Computed values

Crystal & Space group & System & Functional & Remark & Result & experiment \\
\hline
AgBr & P4/nmm & - & r2SCAN & - & electron effective mass 0.27 m₀ & AgBr (Fm-3m): electron mass 0.289 m_e (polaron mass, cyclotron resonance) \\
rock-salt potassium bromide & - & - & PBEsol & - & computed bandgap energy 4.3 eV & band gap 7.5 eV \\
ZrTeSe & P3m1 & - & r²SCAN+D4 & - & net magnetic moment μ 0.0 Bohr magnetons per atom & - \\
tetragonal BaCoS₂ & P4/nmm & double counting: fixed, kelvin: 600 & PBEsol+DMFT at 600 K with a fixed double counting & - & magnetic-ion share of the DMFT DOS at the gap edge where that share is smaller (0 if gapless or if a wide band sets the gap) 0.0 % & - \\
FeBr₂ (iron(II) bromide) & C2/m & u: 6.1, double counting: following, kelvin: 600 & PBEsol+DMFT at 600 K with U = 6.1 eV, paramagnetic & - & band gap of the paramagnetic state from DMFT 3.0 eV; largest dynamically screened local magnetic moment along a single axis in the paramagnetic phase (DMFT) 3.9 Bohr magnetons; largest instantaneous local magnetic moment along one axis from DMFT 3.88 Bohr magnetons & - \\
GeBiSbTe₄ & R3m & ultrathin sheet, 1 layer & rVV10 & - & cleaving energy 0.5 J m-2 & - \\
LiTlCu2S2 & P4/nmm & - & r2SCAN & - & net magnetic moment μ 0.0 Bohr magnetons per atom & - \\
CaAgAl₂ & R-3m & wavelength: 350, thickness: 10 & PBEsol, from the optical spectrum & - & ωp,intra 4.48 eV & - \\
Cd₁₀SSe₉ & Cm & +3% shear strain between [010] and [100] & HSE06@PBE & - & computed Eg^dir 1.361 eV & - \\
ScInN₂ & R-3m & at 4 GPa & PBEsol & - & atomic volume 12 Å³ per atom & - \\
Mn₂Au & I4/mmm & - & PBE & not the ground state & lowest q = 0 optical phonon frequency ν_opt (minus sign if imaginary) 113.8 1/cm & - \\
LiNbN₂ & I4₁/amd & - & r2SCAN & - & atomic volume 10 Å³ per atom & - \\
KCuHfSe₃ & P2₁/m & - & r²SCAN+rVV10 & - & ρ_calc 5.90 g/cm^3; formation energy with respect to competing phases -26 meV atom⁻¹; cohesive energy per atom 4.60 eV atom⁻¹ & - \\
SnPbO₂ & Cmc2₁ & at 1 GPa & rev-vdW-DF2 & - & electron effective mass 0.28 m₀ & - \\
K4CaMo2S6 & C2 & - & r2SCAN & - & net magnetic moment μ 0.0 Bohr magnetons per atom & - \\
AlB2-type niobium diboride & P6/mmm & -2% uniaxial strain along [11-20] & PBEsol & - & atomic volume 9 Å³ per atom & - \\
NaGeSbO₅ & C2/c & - & PBE & - & ρ_calc 4.78 g/cm^3; formation energy with respect to competing phases -13 meV atom⁻¹; cohesive energy per atom 4.49 eV atom⁻¹ & - \\
LiTb₃GeTe₃ & Pm-3m & - & r2SCAN & - & formation energy per atom -1.5 eV atom⁻¹ & - \\
Bi₂NbO₄(AsO₄) & I-4 & - & r2SCAN & - & ρ_calc 7.56 g/cm^3; formation energy with respect to competing phases 7 meV atom⁻¹; cohesive energy per atom 4.91 eV atom⁻¹ & - \\
TeSeO₄ & P2₁ & - & HSE06+D3 & - & computed Eg^dir 4.29 eV; ρ_calc 5.34 g/cm^3 & TeSeO4 (Cc): density 4.927 g/cm³ (X-ray diffraction) \\
Li₂HgSnTe₄ & I-42m & - & HSE06 & - & computed Eg^dir 1.27 eV & - \\
MgOsO₄ & Cmmm & - & r2SCAN & - & ρ_calc 7.12 g/cm^3; cohesive energy per atom 5.26 eV atom⁻¹ & - \\
antifluorite Li2Te & Fm-3m & +1.2% uniaxial strain along [111] & LDA & - & electron effective mass 0.35 m₀ & - \\
ScLuO₃ & C2/m & - & AM05 & - & computed Eg^dir 3.842 eV & - \\
Ag₂Cu₂NiPdSn₂ & Pm & 1 + 1 superlattice & PET-OMat-S (machine-learned potential) & - & bulk modulus B0 108 GPa & - \\
CsLiTeO₃ & R3m & - & r²SCANh & - & computed Eg^dir 3.87 eV; ρ_calc 4.34 g/cm^3 & - \\
BaNi5Sb3 & Cmcm & - & r2SCAN & - & formation energy per atom -0.4 eV atom⁻¹ & - \\
LiSiBO₄ & I-4 & - & r²SCAN+rVV10 & - & ρ_calc 2.80 g/cm^3; formation energy with respect to competing phases -11 meV atom⁻¹; cohesive energy per atom 6.26 eV atom⁻¹ & - \\
Sb₂Te₃ (antimony telluride) & R-3m & ultrathin sheet, 2 layers & optB88-vdW & - & cleaving energy 0.4 J m-2 & - \\
Hf₃TiC₃N & Pm-3m & - & PBEsol with the coupling to phonons & - & Sommerfeld constant γ 5.06 mJ/(mol K²) & - \\
zinc-blende boron phosphide & F-43m & - & r2SCAN & - & net magnetic moment μ 0.0 Bohr magnetons per atom & - \\
MgZnO₂ & R3m & - & PBE0@PBE & - & computed Eg^dir 4.086 eV & MgZnO2 (alloy, P63mc): band gap 4.5 eV (film) \\